DFT results

compound; symmetry; system; functional; remark; result; observed
RhSbSr; Pnma, no. 62; -; r²SCAN; -; "wavelength (dip in reflectance) 480 nm; reflectance (dip in reflectance) 27 %"; -
CaSnSr; Pnma, no. 62; Sb_{Sn}, in the growth that favours it most; r²SCAN with HSE06 band edges; -; "formation energy with Fermi level at valence band top (charge +1) -0.43 eV; formation energy with Fermi level at valence band top (charge 0) 0.23 eV"; -
N2TeU2; P-3m1, no. 164; -; GGA-PBEsol; -; "density of states within about 0.2 eV of the Fermi level 1.884 states/eV per atom; spin polarisation near the Fermi level 79.34 %; shear modulus (Hill average) 68.68 GPa; Young's modulus (Hill average) 174.2 GPa; elastic constant C11 224.1 GPa; elastic constant C12 107.0 GPa"; -
BaCaSn3; Cmcm, no. 63; -; r²SCAN; -; "permittivity at 633 nm (ε1) -0.01; permittivity at 633 nm (ε2) 14"; -
VNi5; P-62m; -; r²SCAN; -; lowest optical phonon at the zone centre (negative if imaginary) 155.8 cm⁻¹; -
O4TaY; Cmc21, no. 36; -; OFR2; doubtful: it includes the strain energy of another functional's geometry; formation energy -3.29 eV/atom; O4TaY (M' monoclinic, P2/c): formation enthalpy -2067 kJ/mol (powder, 298 K, oxide melt solution calorimetry with literature oxide enthalpies)
GeO8P2Sr; C2/c, no. 15; holes; HSE06 with spin–orbit coupling; -; "Seebeck coefficient at 600 K (doping 1e+18 per cm³) 724 μV/K; Seebeck coefficient at 600 K (doping 1e+19 per cm³) 526 μV/K; Seebeck coefficient at 600 K (doping 1e+20 per cm³) 331 μV/K; Seebeck coefficient at 600 K (doping 1e+21 per cm³) 152 μV/K"; -
Fe(100) (Im-3m)/IrO2(110) (P42/mnm) junction; -; -; r²SCAN+rVV10; -; "work of separation 3.39 J/m²; shortest distance across 1.77 Å; contact potential -2.20 eV"; -
Rb2MnH4; I4/mmm; on the lattice of Rb2MgH4; GGA-PBEsol; -; magnetic moment 0.68 μB/atom; -
As4MgRh3Sr2; P-4m2, no. 115; -; r²SCAN; -; "absorption of a small sphere in water (400 to 700 nm) 29 μm²/μm³; absorption of a small sphere in water (700 to 1350 nm) 7.5 μm²/μm³"; -
Cu2O4Sc2Te2Y; I4/mmm, no. 139; on the lattice of YCu2Bi2Te2O4; HSE06+D3(BJ); -; theoretical band gap 0.00 eV; -
rhombohedral perovskite-structured LaAlO3(10−14) covered by NiAl(110); -; -; r²SCAN+rVV10; this method failed a lab check: a work of adhesion's change between two substrates; "work of separation 1.11 J/m²; work of adhesion (at most twice the metal's surface energy) 1.11 J/m²; contact angle 116 degrees"; -
Cu2ZnSiSeS3; Cm; -; r²SCAN; -; formation energy -0.62 eV/atom; -
PdTeS; C2/m; -; r²SCAN; -; "electrons per atom (filled shells, Pd 4d) 9.0; band centre from the Fermi level (filled shells, Pd 4d) -3.75 eV; electrons per atom (filled shells, Te 5s) 1.9; band centre from the Fermi level (filled shells, Te 5s) -11.77 eV; electrons per atom (filled shells, Te 5p) 4.1; band centre from the Fermi level (filled shells, Te 5p) -3.43 eV"; -
CdSb4SeTl4; R3m, no. 160; -; SevenNet-l3i5 (machine-learned potential); -; lowest optical phonon at the zone centre (negative if imaginary) 15.04 cm⁻¹; -
Ba3ClInSe4; I4/mcm, no. 140; V_{Ba}⁰ (9-fold site), 36-atom cell; r²SCAN+rVV10; doubtful: the moment doesn't fit the electron count, so bands are partly filled on this k-mesh; "net spin moment of the cell 1.746 μB; largest spin moment on one atom 0.134 μB"; -
Nb5S2Se2; C2/m, no. 12; -; r²SCAN; -; "permittivity at 633 nm (ε1) 0.98; permittivity at 633 nm (ε2) 20"; -
Rh2NbIn; P4/mmm; -; r²SCAN; -; resistivity times mean free path along worst axis 9.73 ×10⁻¹⁶ Ω m²; -
K3YF7; Cm; -; r²SCAN; -; magnetic moment 0.09 μB/atom; -
La6P2Sb3Te; C2/m, no. 12; -; r²SCAN+rVV10; -; "shear modulus 37.6 GPa; Young's modulus 94.3 GPa; Poisson ratio 0.26; density 5.99 g/cm³; hydrostatic bulk modulus 64.4 GPa; universal anisotropy index 1.3"; -
Pb3Si5; I-42m, no. 121; -; HSE; -; lowest optical phonon at the zone centre (negative if imaginary) 54.02 cm⁻¹; -
BeP2; P41212, no. 92; holes; r²SCAN with spin–orbit coupling; -; "Seebeck coefficient at 900 K (doping 1e+18 per cm³) 705 μV/K; Seebeck coefficient at 900 K (doping 1e+19 per cm³) 508 μV/K; Seebeck coefficient at 900 K (doping 1e+20 per cm³) 314 μV/K; Seebeck coefficient at 900 K (doping 1e+21 per cm³) 149 μV/K"; -
CeNa2Te4Y; P2/m, no. 10; -; r²SCAN+rVV10; -; sizes of spin moments (with spin-orbit coupling, Ce) 1.03 μB; -
Ba2CaO6Ru; I4/m, no. 87; V_{O}⁰ (site 1 of 2), 30-atom cell; PBEsol+DMFT; not the ground state; "largest lasting moment of a d shell in the paramagnet 2.210 μB; largest instantaneous moment of a d shell 2.562 μB"; -